Calculated properties

r2SCAN run on GaBF4 [Pnma] finished: quadrupole coupling size (B) = 0.201 MHz, highest NQR line (B) = 0.101 MHz
r2SCAN + SOC run on KAuSe2 [P4/mbm], holes (remark: The undoped crystal's own electrons and holes change the coefficient by 10 μV/K or more up to 10¹⁹ per cm³ at 900 K, and the second set's often at heavier doping and lower temperature too. Those values, of which some even have their sign reversed, hang on the gap, and on giving electrons and holes the same relaxation time. r2SCAN usually makes a gap too narrow. HSE06 gives these bands a gap of 1.60 eV) finished: Seebeck coefficient at 600 K (doping 1e+18 per cm³) = 676 μV/K, Seebeck coefficient at 600 K (doping 1e+19 per cm³) = 481 μV/K, Seebeck coefficient at 600 K (doping 1e+20 per cm³) = 287 μV/K, Seebeck coefficient at 600 K (doping 1e+21 per cm³) = 131 μV/K
r2SCAN+rVV10 run on La6SiSe3S2 [C2/m] finished: interband ε2 (0.5 eV) = 33, interband ε2 (0.75 eV) = 12, interband ε2 (1 eV) = 4.7, interband ε2 (1.25 eV) = 3.6, interband ε2 (1.5 eV) = 4.2, interband ε2 (2 eV) = 4.5
PBE0 run on monoclinic GeP (remark: it relaxed far from the starting structure) finished: volume = 24.5 Å³/atom; vs expt.: volume = 20.75 Å³/atom (90 K, diffraction)
r2SCAN run on Y2MnAlC [P4/mmm] finished: mean spins with what they induce (Mn) = 3.15 μB
PET-OMat-S (machine-learned potential) run on MnCr5 [Cmmm] finished: bulk modulus = 181 GPa
r2SCAN run on Mg6Ir [Cmcm] finished: energy of formation = -0.19 eV/atom
r2SCAN run on CsPo2O6 [Fd-3m] finished: shear modulus = 58.2 GPa, Young's modulus = 144 GPa, Poisson ratio = 0.23, density = 6.58 g/cm³, hydrostatic bulk modulus = 89.7 GPa, universal anisotropy index = 0.06